Simulation summary

diamond cubic elemental silicon, under 2 GPa pressure by spline MEAM (force field) => V/N 19.6 Å^3/atom [measured: Si (Fd-3m) at ambient pressure: volume = 20.02 Å³/atom (298 K, diffraction)]
rhombohedral GaGe₃Te [R3̄m, No. 166] by r²SCAN+D4 => V/N 25.7 Å^3/atom
fcc metallic rhodium by GFN1-xTB (tight binding) => V/N 14.3 Å^3/atom [measured: volume = 13.75 Å³/atom (diffraction)]
tetragonal CaNaAs [P4/nmm, No. 129] by PET-OMAD-S+D3(BJ) (machine-learned potential) => V/N 27.4 Å^3/atom
orthorhombic Ga₂PdLa [Cmcm, No. 63] by r²SCAN => V/N 20.6 Å^3/atom
cubic Fe₆Ca₄O₁₃ [I4̄3m, No. 217] by r²SCAN+U => V/N 16.2 Å^3/atom
orthorhombic Os₃Ti₂LiSi₃ [Amm2, No. 38] by GGA-PBEsol => V/N 13.6 Å^3/atom
monoclinic Au₂ZnO₄ [C2/c, No. 15] by r²SCAN => V/N 12.0 Å^3/atom
monoclinic ordered LiSn₀.₅Ge₀.₅O₂ [C2, No. 5] by r²SCAN => V/N 12.0 Å^3/atom
tetragonal SnCaS₂ [I4₁/amd, No. 141] by r²SCAN+rVV10 => V/N 23.7 Å^3/atom
tetragonal Al₂InNAs₂ [I4̄m2, No. 119] by DFT-LDA => V/N 18.5 Å^3/atom
orthorhombic Ir₄Ba₃ [Immm, No. 71] by r²SCAN => V/N 28.6 Å^3/atom
LiMoO2(PO4) [P1] by r²SCAN => V/N 13.3 Å^3/atom [measured: LiMoO2(PO4) (P21/c): volume = 12.47 Å³/atom (293 K, diffraction)]
tetragonal AlCoRhTa [P4mm, No. 99] by GGA-PBEsol => V/N 13.4 Å^3/atom
monoclinic CoTlO₂ [P2₁/m, No. 11] by r²SCAN+U => V/N 15.0 Å^3/atom
vacancy-ordered double perovskite rubidium hexachlorostannate(IV) by r²SCAN => V/N 29.1 Å^3/atom [measured: volume = 28.94 Å³/atom (diffraction)]